{"formula": "K6CdTe4", "sg": "P63mc", "xc": "HSE06", "computed Eg [eV]": 2.38, "lab value": "band gap = 2.51 eV (powder, optical)"}
{"formula": "Cs2ZnCl4 (caesium tetrachlorozincate)", "sg": "I4/mmm", "xc": "r2SCAN", "computed Eg [eV]": 4.02}
{"formula": "Na4ZnMgSi2Se8", "sg": "Amm2", "xc": "HSE06", "computed Eg [eV]": 2.18}
{"formula": "rhombohedral tetraboron carbide", "xc": "MS2", "computed Eg [eV]": 1.98, "lab value": "band gap = 2.09 eV (boron carbide, exact stoichiometry not stated; later revised value)"}
{"formula": "CaAuInGa", "sg": "C2/m", "case": "at 1.5 GPa", "xc": "r2SCAN", "computed Eg [eV]": 0.00}
{"formula": "MgTiF6 (magnesium fluorotitanate)", "sg": "C2/m", "xc": "r2SCAN+D3(BJ)-ATM", "computed Eg [eV]": 5.23}
{"formula": "AlGaTe2", "sg": "P2_1", "xc": "r2SCANh", "computed Eg [eV]": 2.42}
{"formula": "PdNa2O2", "sg": "Immm", "xc": "HSE06", "computed Eg [eV]": 3.11}
{"formula": "Al3CuNiCo", "sg": "Pmma", "case": "superlattice with a 2 + 2 repeat", "xc": "r2SCAN", "computed Eg [eV]": 0.00}
{"formula": "FeZrLuGe2", "sg": "C2/m", "xc": "HSE06", "computed Eg [eV]": 0.00}
{"formula": "TaSe2 (tantalum(IV) selenide)", "sg": "P-1", "xc": "HSE06", "computed Eg [eV]": 0.00, "lab value": "TaSe2 (P63/mmc): band gap = 0 eV (a metal, no gap)"}
{"formula": "InTlTi6N2", "sg": "P4/mmm", "case": "superlattice with a 2 + 2 repeat", "xc": "HSE06", "computed Eg [eV]": 0.00}